compound, symmetry, case, method, result, expt.
PtS (platinum(II) sulfide), P42/mmc, -, PBEsol, lowest optical phonon at the zone centre (negative if imaginary) 107.2 cm⁻¹; mean linear thermal expansion coefficient at 300 K 3.483 10⁻⁶/K; thermal expansion coefficient across the c axis at 300 K 2.455 10⁻⁶/K; thermal expansion coefficient along the c axis at 300 K 5.538 10⁻⁶/K; mean Grüneisen parameter at 300 K 0.739; heat capacity at constant pressure at 300 K 43.16 J/(mol K), heat capacity = 10.37 cal/(mol K) (298 K)
BaSe3, Cmcm, -, PBEsol, lowest optical phonon at the zone centre (negative if imaginary) 41.88 cm⁻¹; mean linear thermal expansion coefficient at 300 K 22.02 10⁻⁶/K; mean Grüneisen parameter at 300 K 1.077; heat capacity at constant pressure at 300 K 98.56 J/(mol K); entropy at 298.15 K 182.88 J/(mol K), -
low-cristobalite gallium phosphate (GaPO4), -, -, PBEsol, lowest optical phonon at the zone centre (negative if imaginary) 61.11 cm⁻¹; mean linear thermal expansion coefficient at 300 K 17.10 10⁻⁶/K; mean Grüneisen parameter at 300 K 0.451; heat capacity at constant pressure at 300 K 98.64 J/(mol K); entropy at 298.15 K 110.10 J/(mol K), "GaPO4 (P3121): standard entropy = 105 J/(mol K) (298 K); GaPO4 (alpha-quartz type, P3121): heat capacity = 92.4 J/(mol K) (single crystal, 298 K); GaPO4 (high cristobalite, cubic, F-43m): linear thermal expansion coefficient = 7.17 10⁻⁶/K (above transition at 605 C, high-temperature XRD)"
LaAl2Si2, P-3m1, -, PBEsol, lowest optical phonon at the zone centre (negative if imaginary) 133.3 cm⁻¹; mean linear thermal expansion coefficient at 300 K 9.314 10⁻⁶/K; mean Grüneisen parameter at 300 K 1.246; heat capacity at constant pressure at 300 K 113.60 J/(mol K); entropy at 298.15 K 138.10 J/(mol K), -
Nb2MoSi6, C222, -, PET-OMAD-S (machine-learned potential), lowest optical phonon at the zone centre (negative if imaginary) 159.0 cm⁻¹; mean linear thermal expansion coefficient at 300 K 8.419 10⁻⁶/K; mean Grüneisen parameter at 300 K 1.688; heat capacity at constant pressure at 300 K 197.46 J/(mol K); entropy at 298.15 K 196.38 J/(mol K), -
HgCu2SiS2Se2, Fmm2, -, PET-OMAD-S (machine-learned potential), lowest optical phonon at the zone centre (negative if imaginary) 35.19 cm⁻¹; mean linear thermal expansion coefficient at 300 K 7.427 10⁻⁶/K; mean Grüneisen parameter at 300 K 0.859; heat capacity at constant pressure at 300 K 183.76 J/(mol K); entropy at 298.15 K 285.44 J/(mol K), -
AlPS2Se2, P1, -, PET-OMAD-S (machine-learned potential), lowest optical phonon at the zone centre (negative if imaginary) 68.48 cm⁻¹; mean linear thermal expansion coefficient at 300 K 16.48 10⁻⁶/K; mean Grüneisen parameter at 300 K 0.695; heat capacity at constant pressure at 300 K 131.70 J/(mol K); entropy at 298.15 K 180.54 J/(mol K), -
BaAgSb, P-6m2, -, r2SCAN, lowest optical phonon at the zone centre (negative if imaginary) 67.08 cm⁻¹; mean linear thermal expansion coefficient at 300 K 15.59 10⁻⁶/K; thermal expansion coefficient across the c axis at 300 K 13.04 10⁻⁶/K; thermal expansion coefficient along the c axis at 300 K 20.70 10⁻⁶/K; mean Grüneisen parameter at 300 K 1.552; heat capacity at constant pressure at 300 K 75.27 J/(mol K), -
Y2AsSe, Pmmn, -, PET-OMAD-S (machine-learned potential), lowest optical phonon at the zone centre (negative if imaginary) 76.75 cm⁻¹; mean linear thermal expansion coefficient at 300 K 11.51 10⁻⁶/K; mean Grüneisen parameter at 300 K 1.643; heat capacity at constant pressure at 300 K 96.80 J/(mol K); entropy at 298.15 K 140.20 J/(mol K), -
Mg2STe, P3m1, -, PBEsol, lowest optical phonon at the zone centre (negative if imaginary) 60.10 cm⁻¹; mean linear thermal expansion coefficient at 300 K 4.616 10⁻⁶/K; thermal expansion coefficient across the c axis at 300 K 8.330 10⁻⁶/K; thermal expansion coefficient along the c axis at 300 K -2.811 10⁻⁶/K; mean Grüneisen parameter at 300 K 0.438; heat capacity at constant pressure at 300 K 91.64 J/(mol K), -
rhombohedral barium titanate (BaTiO3), -, at 16 GPa, PET-OMAD-S (machine-learned potential), lowest optical phonon at the zone centre (negative if imaginary) 145.7 cm⁻¹; mean linear thermal expansion coefficient at 300 K 9.073 10⁻⁶/K; mean Grüneisen parameter at 300 K 2.320; heat capacity at constant pressure at 300 K 100.15 J/(mol K); entropy at 298.15 K 97.35 J/(mol K), "BaTiO3 (P4mm) at ambient pressure: linear thermal expansion coefficient = 6 10⁻⁶/K (273 to 323 K), heat capacity = 100 J/(mol K), standard entropy = 107.95 J/(mol K) (298 K); BaTiO3 (tetragonal perovskite, P4mm) at ambient pressure: Grüneisen parameter = 1 (293 K)"
Sc5GaN6, P2/m, -, PBEsol, lowest optical phonon at the zone centre (negative if imaginary) 98.72 cm⁻¹; mean linear thermal expansion coefficient at 300 K 9.087 10⁻⁶/K; mean Grüneisen parameter at 300 K 1.985; heat capacity at constant pressure at 300 K 233.6 J/(mol K); entropy at 298.15 K 201.8 J/(mol K), -
CuAuSn, F-43m, -, PET-OMAD-S (machine-learned potential), lowest optical phonon at the zone centre (negative if imaginary) 101.3 cm⁻¹; mean linear thermal expansion coefficient at 300 K 19.52 10⁻⁶/K; mean Grüneisen parameter at 300 K 2.700; heat capacity at constant pressure at 300 K 76.02 J/(mol K); entropy at 298.15 K 136.14 J/(mol K), -
CaWO4 (calcium tungstate), P2/c, -, PBEsol, lowest optical phonon at the zone centre (negative if imaginary) 80.64 cm⁻¹; mean linear thermal expansion coefficient at 300 K 9.141 10⁻⁶/K; mean Grüneisen parameter at 300 K 0.717; heat capacity at constant pressure at 300 K 113.28 J/(mol K); entropy at 298.15 K 122.10 J/(mol K), "CaWO4 (I41/a): heat capacity = 114.1 J/(mol K) (single crystal, 298.15 K, adiabatic calorimetry), standard entropy = 126.4 J/(mol K) (single crystal, 298 K); CaWO4 (scheelite, I41/a): linear thermal expansion coefficient = 14.1 10⁻⁶/K (polycrystal, 298 to 1123 K, dilatometry); CaWO4 (tetragonal, I41/a): Grüneisen parameter = 1.177 (293 K, Hill average of single-crystal elastic constants)"
CuSiSbS, R3m, -, PBEsol, lowest optical phonon at the zone centre (negative if imaginary) 56.51 cm⁻¹; mean linear thermal expansion coefficient at 300 K 8.444 10⁻⁶/K; thermal expansion coefficient across the c axis at 300 K 8.722 10⁻⁶/K; thermal expansion coefficient along the c axis at 300 K 7.888 10⁻⁶/K; mean Grüneisen parameter at 300 K 1.027; heat capacity at constant pressure at 300 K 90.40 J/(mol K), -
ZrGe2O6, P-31m, -, PBEsol, lowest optical phonon at the zone centre (negative if imaginary) 173.3 cm⁻¹; mean electronic relative permittivity 4.675; mean linear thermal expansion coefficient at 300 K 4.762 10⁻⁶/K; mean Grüneisen parameter at 300 K 1.103; heat capacity at constant pressure at 300 K 164.43 J/(mol K); entropy at 298.15 K 140.58 J/(mol K), -
TiNb3, Fm-3m, -, r2SCAN, lowest optical phonon at the zone centre (negative if imaginary) 99.53 cm⁻¹; mean linear thermal expansion coefficient at 300 K 8.824 10⁻⁶/K; mean Grüneisen parameter at 300 K 1.780; heat capacity at constant pressure at 300 K 101.96 J/(mol K); entropy at 298.15 K 154.32 J/(mol K), -
WNi2, P6/mmm, -, PBEsol, lowest optical phonon at the zone centre (negative if imaginary) 101.3 cm⁻¹; mean linear thermal expansion coefficient at 300 K 7.774 10⁻⁶/K; thermal expansion coefficient across the c axis at 300 K 8.153 10⁻⁶/K; thermal expansion coefficient along the c axis at 300 K 7.018 10⁻⁶/K; mean Grüneisen parameter at 300 K 2.005; heat capacity at constant pressure at 300 K 71.46 J/(mol K), -
ZrO2, P42/nmc, at 20 GPa, PBEsol, lowest optical phonon at the zone centre (negative if imaginary) 164.8 cm⁻¹; mean linear thermal expansion coefficient at 300 K 5.824 10⁻⁶/K; thermal expansion coefficient across the c axis at 300 K 5.650 10⁻⁶/K; thermal expansion coefficient along the c axis at 300 K 6.172 10⁻⁶/K; mean Grüneisen parameter at 300 K 1.722; heat capacity at constant pressure at 300 K 54.09 J/(mol K), "ZrO2 (tetragonal, P42/nmc) at ambient pressure: linear thermal expansion coefficient = 10.5 10⁻⁶/K (273 to 1273 K), linear thermal expansion coefficient = 10 10⁻⁶/K (ceramic, yttria-stabilised (Y-TZP)), linear thermal expansion coefficient = 11.4 10⁻⁶/K (along c, yttria-stabilised), heat capacity = 51.6 J/(mol K) (ceramic, 298 K)"
SrLuAgSe3, Cmcm, -, r2SCAN, lowest optical phonon at the zone centre (negative if imaginary) 37.06 cm⁻¹; mean linear thermal expansion coefficient at 300 K 18.00 10⁻⁶/K; mean Grüneisen parameter at 300 K 1.704; heat capacity at constant pressure at 300 K 149.40 J/(mol K); entropy at 298.15 K 259.38 J/(mol K), -
MgHfAu2, Fm-3m, -, PET-OMAD-S (machine-learned potential), lowest optical phonon at the zone centre (negative if imaginary) 68.38 cm⁻¹; mean linear thermal expansion coefficient at 300 K 12.21 10⁻⁶/K; mean Grüneisen parameter at 300 K 2.093; heat capacity at constant pressure at 300 K 98.24 J/(mol K); entropy at 298.15 K 175.72 J/(mol K), -
RhAsTe, Pmn21, -, r2SCAN, lowest optical phonon at the zone centre (negative if imaginary) 106.3 cm⁻¹; mean linear thermal expansion coefficient at 300 K 7.712 10⁻⁶/K; mean Grüneisen parameter at 300 K 1.514; heat capacity at constant pressure at 300 K 71.19 J/(mol K); entropy at 298.15 K 93.87 J/(mol K), -
Ba2NF, R-3m, -, PBEsol, lowest optical phonon at the zone centre (negative if imaginary) 41.87 cm⁻¹; mean linear thermal expansion coefficient at 300 K 21.02 10⁻⁶/K; thermal expansion coefficient across the c axis at 300 K 16.16 10⁻⁶/K; thermal expansion coefficient along the c axis at 300 K 30.75 10⁻⁶/K; mean Grüneisen parameter at 300 K 1.896; heat capacity at constant pressure at 300 K 98.32 J/(mol K), -
HfPtCuIn, F-43m, -, r2SCAN, lowest optical phonon at the zone centre (negative if imaginary) 91.66 cm⁻¹; mean linear thermal expansion coefficient at 300 K 12.23 10⁻⁶/K; mean Grüneisen parameter at 300 K 2.510; heat capacity at constant pressure at 300 K 100.72 J/(mol K); entropy at 298.15 K 173.72 J/(mol K), -